formula & space group & case & method & mean atomic volume [A^3/atom] & measured \\
\hline
cubic scandium hafnium nitride (ScHf$_{6}$N$_{8}$) & Fm$\bar{3}$m, cubic & - & r2SCAN & 12.0 & - \\
La2Al3Si2 & C2/m & - & r2SCAN & 21.6 & - \\
cubic intermetallic Pt$_{2}$AgSn & Fm$\bar{3}$m, cubic & - & r2SCAN & 16.9 & - \\
TlReTcO8 & P-1 & - & r²SCAN+rVV10 & 16.3 & - \\
hexagonal radium niobium oxide (RaNbO$_{3}$) & P6$_{3}$/mmc, hexagonal & - & r²SCAN+rVV10 & 14.5 & - \\
W2MoPt & P4/mmm & - & PET-OMAD-S (machine-learned potential) & 15.3 & - \\
tetragonal intermetallic TiPt$_{8}$ & I4/mmm, tetragonal & - & r2SCAN & 15.2 & volume = 14.96 Å³/atom (diffraction) \\
triclinic Au2 Cu1 Ga3 Sn3 Zr3 & P$\bar{1}$, triclinic & (010) biaxial strain, ε = -1% & r2SCAN & 18.6 & - \\
MoCr2Si & P42/mmc & - & r2SCAN & 13.0 & - \\
cubic rubidium potassium cadmium fluoride (Rb$_{4}$KCd$_{3}$F$_{12}$) & Im$\bar{3}$m, cubic & - & r2SCAN & 18.1 & - \\
Zr4FeCo & I422 & - & PET-OMat-S (machine-learned potential) & 18.6 & - \\
tetragonal intermetallic Ag$_{2}$Sn$_{2}$Bi & P4/mbm, tetragonal & - & r2SCAN & 24.0 & - \\
PbTaSbO6 & P-31c & - & r2SCAN & 14.7 & - \\
triclinic cobalt zirconium tantalum nitride (Co$_{2}$Zr$_{2}$TaN$_{5}$) & P$\bar{1}$, triclinic & - & r2SCAN & 10.8 & - \\
tetragonal sodium gallium iodide (Na$_{3}$GaI$_{4}$) & I4/mmm, tetragonal & - & AM05 & 34.6 & - \\
tetragonal intermetallic TaZnBi & I4/mmm, tetragonal & - & HSE06 & 20.8 & - \\
tetragonal Ba2 Ca2 O1 P2 & I4/mmm, tetragonal & - & mBEEF & 26.2 & - \\
tetragonal intermetallic Mn$_{6}$CoRh & P4/mmm, tetragonal & - & r2SCAN & 13.4 & - \\
hexagonal intermetallic YSc$_{2}$Al$_{6}$ & P6/mmm, hexagonal & - & r2SCAN & 19.1 & - \\
orthorhombic intermetallic LaZrCu & Cmcm, orthorhombic & - & PBEsol & 22.3 & - \\
HfWSi & Pnma & - & PBEsol & 16.2 & - \\
trigonal calcium magnesium copper arsenide (Ca$_{3}$Mg$_{2}$Cu$_{2}$As$_{4}$) & P$\bar{3}$m1, trigonal & - & r2SCAN & 21.3 & - \\
orthorhombic radium strontium sulfide (Ra$_{2}$SrS$_{3}$) & Immm, orthorhombic & - & PET-MAD-S 1.6 (machine-learned potential) & 32.9 & - \\
HfZn2Si & P4/mmm & - & HSE06 & 15.7 & - \\